Q: What does r2SCAN+rVV10 give for Ag$_3$TaTe$_4$ (space group P-43m) (calculated at 600 K)?
A: The cubic force at classical thermal amplitudes (% of harmonic) is 29, the four-phonon share of heat-carrying phonon scattering in per cent is 42 and the off-diagonal contribution to lattice thermal conductivity in percent is 8.

Task: estimate the revTPSS result for rocksalt hafnium carbide (space group Fm-3m) (+1% axial strain in the [110] direction).
Answer: electronic DOS in a window of about ±0.2 eV centered on the Fermi energy 0.142 states/eV per atom, energy relative to the unstrained structure 1.638 meV per atom and uniaxial stress (tension positive) 4.337 GPa

Q: What does r2SCAN-L give for Ti$_{\mathrm{V}}$ (site 1 of 2) in V$_4$MoRh$_5$ (space group P4/mmm) (x_Ti = 25%)?
A: The electronic DOS in a window of about ±0.4 eV centered on the Fermi energy is 1.051 states/eV per atom.

Q: What does r²SCAN give for Ce$_2$AcCuN$_4$ (space group Cmcm)?
A: The energy above the convex hull is 0.0 meV per atom, the cohesion energy is 5.63 eV per atom, the theoretical density is 8.41 g/cm³ and the spin-orbit-corrected formation energy per atom is -1.313 eV per atom.

Q: What does r2SCAN+rVV10 give for tetragonal TiAl$_3$(101) deposited on InSe(0001) (P-6m2)?
A: The shortest interatomic distance across the interface is 2.39 angstrom and the interface dipole potential step ΔV is -0.71 eV.

Q: What does r2SCAN+DMFT at 600 K with a fixed double counting give for FeCoB (space group Fmmm)?
A: The magnetic-ion contribution to the states at the poorer edge of the DMFT gap (0 if there is no gap or a wide band sets it) is 0.00 % and the DMFT lasting moment m averaged over the Fe sites is 0.97 μ_B.

Task: estimate the r2SCAN+rVV10 and r2SCAN result for Ag$_3$NbSe$_2$S$_2$ (space group Cmm2).
Answer: max. thickness-shear k² 0.9 %, largest effective transverse piezoelectric coefficient of a clamped film 0.09 C/m² and largest piezoelectric energy harvesting (PEH) figure of merit 0.14 GPa

Q: What does HSE06 with r2SCAN's spin-orbit shift give for the Mo$_x$W$_{1-x}$Te$_2$ (x = 0.25)/In2Se3-oct vdW heterojunction (remark: unreliable, as it has next to no gap)?
A: The calculated band gap E$_g$ of In$_2$Se$_3$-oct is 1.50 eV and the calculated band gap E$_g$ of Mo$_{0.25}$W$_{0.75}$Te$_2$ is 1.22 eV.

Task: estimate the r2SCAN+rVV10 result for C10H12AgF4N2NbO3 (space group Cmme).
Answer: average F Bader charge -0.72 e

Q: What does WC give for RuLaCs2O6 (space group #225)?
A: The atomic volume is 15.9 Å^3/atom.

Task: estimate the GGA-PBEsol result for hexagonal strontium aluminate (space group P6$_3$22) (at the lattice parameters of BaAl$_2$O$_4$).
Answer: calculated lowest direct band-gap energy E$_{dir}$ 3.543 eV
In the lab, unstrained SrAl2O4 (P21) shows a band gap of 6.5 eV.

Q: What does r2SCAN with spin–orbit coupling give for Ge3Si13 (space group P1) (remark: The undoped crystal's own electrons and holes change the coefficient by 10 μV/K or more up to 10¹⁹ per cm³ at 900 K, and the second set's often at heavier doping and lower temperature too. Those values hang on the gap, and on giving electrons and holes the same relaxation time. r2SCAN usually makes a gap too narrow. HSE06 gives these bands a gap of 1.06 eV)?
A: The Seebeck coefficient along the most conductive principal axis at 600 K without doping is -45 μV/K, the Seebeck coefficient along the most conductive principal axis at 900 K without doping is -15 μV/K, the thermoelectric power of the undoped crystal along its second-best conducting axis at 600 K is -45 μV/K, the thermoelectric power of the undoped crystal along its second-best conducting axis at 900 K is -7 μV/K, the S (undoped, third-best conducting axis, 600 K) is -56 μV/K and the S (undoped, third-best conducting axis, 900 K) is -18 μV/K.

Task: estimate the r2SCAN+rVV10 result for AlH$_2$P$_3$O$_{10}$·2H$_2$O(100) surface (space group P2/c) (H termination above H and 2 O, from the bulk band edges).
Answer: surface ionization potential (IP) 8.30 eV

Q: What does r²SCAN give for Ca$_2$PdSn$_6$ (space group Amm2)?
A: The imaginary part of the interband dielectric function at 0.5 eV is 47, the imaginary part of the interband dielectric function at 0.75 eV is 38, the imaginary part of the interband dielectric function at 1 eV is 37, the imaginary part of the interband dielectric function at 1.25 eV is 27, the imaginary part of the interband dielectric function at 1.5 eV is 23 and the imaginary part of the interband dielectric function at 2 eV is 19.

Task: estimate the r²SCAN result for Li$_4$RhIn (space group P2$_1$/m).
Answer: ρλ along the worst axis 33.1 ×10⁻¹⁶ Ω m²

Q: What does r2SCAN+U give for brownmillerite Ca$_2$FeGaO$_5$?
A: The root-mean-square displacement of Ca along one axis at 298 K is 0.087 angstrom, the root-mean-square displacement of Fe along one axis at 298 K is 0.072 angstrom, the root-mean-square displacement of Ga along one axis at 298 K is 0.068 angstrom and the root-mean-square displacement of O along one axis at 298 K is 0.086 angstrom.

Task: estimate the r2SCAN+rVV10 with HSE06 band edges result for P-3m1 SrMg2Bi2(0001) on C2/c Bi2Se3O10(100).
Answer: valence band offset (SrMg$_2$Bi$_2$ relative to Bi$_2$Se$_3$O$_{10}$) 3.84 eV

Q: What does DD-RSH-CAM give for Li on Sr's site in SrCuTeF (space group P4/nmm)?
A: The (0/−1) charge transition level above the VBM is 0.08 eV and the (0/−1) charge transition level below the CBM is 3.16 eV.

Task: estimate the HSE result for NiPd$_3$P$_2$ (space group Ibam).
Answer: calculated E$_{gap}$ 0.00 eV

Task: estimate the r²SCAN result for Ni4MnMg (space group #216).
Answer: electronic DOS at the Fermi energy 0.74 per eV per atom

Q: What does r2SCAN+rVV10 give for C10H12N2O2S (space group P-1)?
A: The mean Bader atomic volume of carbon is 9.5 Å^3, the mean Bader atomic volume of hydrogen is 6.0 Å^3, the mean Bader atomic volume of oxygen is 15.4 Å^3, the mean Bader atomic volume of nitrogen is 13.9 Å^3 and the mean Bader atomic volume of sulfur is 32.1 Å^3.

Q: What does r2SCAN with HSE06 band edges give for C on O's site in La2Si2O7 (space group P1) (site 1a at 0.56 0.63 0.11)?
A: The ZPL energy for electron capture by the +2 charge state is 3.51 eV, the lattice reorganization energy λ (e⁻ capture, initial q = +2) is 1.37 eV, the average phonon energy ⟨ħω⟩ for electron trapping at a defect of charge +2 is 116 meV, the peak photon energy emitted if electron capture by the +2 charge state is radiative is 2.13 eV and the PL FWHM (300 K, electron capture, initial charge +2) is 0.95 eV.

Q: What does r²SCAN give for B$_3$N$_2$As (space group I-4m2) (at 2.5 GPa)?
A: The lowest ω$_{opt}$(Γ) (< 0 if imaginary) is 274.6 1/cm, the isotropic average of the lattice thermal conductivity tensor at 300 K is 111.7 W/(m·K), the κ$_L$ (⊥ c, 300 K) is 133.8 W/(m·K) and the isotopically pure lattice thermal conductivity κ$_{pure}$ at 300 K, averaged over x, y and z is 116.2 W/(m·K).

Q: What does r²SCAN give for hcp silver?
A: The average on-site IFC (Ag) is 77 N/m.

Q: What does r²SCAN give for Si$_{\mathrm{Al}}$ in Heusler TiCo$_2$Al (1 in every 8 substituted)?
A: The unit cell dimension a is 5.789 angstrom, the avg. dopant–NN distance (8 neighbors) is 2.470 angstrom and the relative change in mean atomic volume is -0.527 %.

Task: estimate the r²SCAN result for MgCdZn3Se5 (space group R3m).
Answer: lowest ω$_{opt}$(Γ) (< 0 if imaginary) 28.32 1/cm, κ$_L$ (⊥ c, 300 K) 7.846 W/(m·K) and isotopically pure lattice thermal conductivity κ$_{pure}$ at 300 K, averaged over x, y and z 6.794 W/(m·K)

Q: What does r²SCAN give for Zn2InGaO5 (space group P63/mmc)?
A: The ΔH$_f$ is -1.83 eV per atom.

Task: estimate the r2SCAN+rVV10 result for Ta$_3$SeI$_4$Br$_3$ (space group P6$_3$mc).
Answer: K$_0$ 30 GPa

Task: estimate the r²SCAN result for CaLaAuGe (space group F-43m).
Answer: reflectivity for light of wavelength 450 nm 60 %, reflectivity for light of wavelength 550 nm 58 %, reflectivity for light of wavelength 633 nm 48 % and reflectivity for light of wavelength 650 nm 47 %

Task: estimate the r2SCAN+rVV10 result for Co$_2$B$_2$O$_3$Se$_3$ (space group P-3c1).
Answer: theoretical density 4.51 g/cm³, energy relative to competing phases 326 meV per atom, cohesion energy 5.06 eV per atom and Fermi-level density of states 0.41 per eV per atom

Task: estimate the r2SCAN+rVV10 result for monoclinic NbAs$_2$(20-1) deposited on cubic TiN(100).
Answer: interfacial work of separation 1.39 J m⁻², shortest interatomic distance across the interface 2.71 angstrom and contact potential difference V$_{CPD}$ 2.40 eV

Task: estimate the TM result for Fe$_2$Ni$_3$Ge (space group P-3m1).
Answer: electronic DOS in a window of about ±0.4 eV centered on the Fermi energy 0.756 states/eV per atom, spin polarization P close to the Fermi level -38.35 % and maximum local spin moment 2.733 μ_B